With r2SCAN meta-GGA, we obtain for the 151Eu Mössbauer spectrum of rhombohedral RbEuO2 in R-3m an isomer shift against EuF3 (Eu) of 1.3 mm/s.

With r2SCAN meta-GGA, we obtain for beta-beryllium (remark: metallic, and in good metals electrons carry most of the heat) a bulk over shear modulus of 1.53, a longitudinal sound speed of 11.4 km/s, a transverse sound speed of 6.76 km/s, a mean sound speed of 7.49 km/s, a Debye temperature of 1123 K and a minimum lattice thermal conductivity of 3.5 W/(m K). When Be (P63/mmc) is measured, the longitudinal speed of sound is 12900 m/s (298 K), the transverse speed of sound is 8.88 km/s (isotropic) and the mean speed of sound is 9.665 km/s (Debye average of CRC Handbook measured speeds). When Be (phase not stated) is measured, the Debye temperature is 1440 K (low temperature limit).

With r2SCAN meta-GGA, we obtain for monoclinic SnGe2 in C2/m a volume of 26.7 Å³ per atom.

With v2-sregTM, we obtain for rhombohedral CsPtF6 in R-3m a density of states within about 0.2 eV of the Fermi level of 1.627 states/eV per atom.

With r²SCAN+U+rVV10, we obtain for monoclinic MnVBr4 in P2/m a volume of 26.2 Å³ per atom.

Calculations on monoclinic Mg2AsPO7 in Cm with r2SCAN meta-GGA yield a largest electrons' part of the Pockels coefficient of 0.22 pm/V.

Calculations on La on Ca's site in CaCdSn2Se4 in P2/m with HSE06 hybrid DFT yield a transition level above valence band (+1/0) of 0.27 eV and a transition level below conduction band (+1/0) of 0.00 eV.

With r2SCAN meta-GGA, we obtain for cubic rubidium cobalt fluoride in Pm-3m an energy of formation of -2.60 eV per atom.

Calculations on the La(3d) photoemission peak of rhombohedral La2Rh7 in R-3m (reference: fcc lanthanum, in space group 225) with r2SCAN meta-GGA yield an initial state part of the shift of -1.27 eV.

With r2SCAN meta-GGA, we obtain for orthorhombic BeGeN2 in Pna2_1 (remark: signs depend on the cell's orientation) a piezoelectric strain coefficient (d15) of -0.6 pC/N, a piezoelectric strain coefficient (d24) of -0.3 pC/N, a piezoelectric strain coefficient (d31) of -0.3 pC/N, a piezoelectric strain coefficient (d32) of -0.5 pC/N and a piezoelectric strain coefficient (d33) of 0.7 pC/N.

With WC, we obtain for Ca2Ni2Cu in Immm a density of states within about 0.2 eV of the Fermi level of 0.494 states/eV per atom.

With r2SCAN meta-GGA, we obtain for cubic Nb6WGa in Pm-3 an elastic constant (C11) of 321 GPa, an elastic constant (C12) of 125 GPa and an elastic constant (C44) of 63.7 GPa.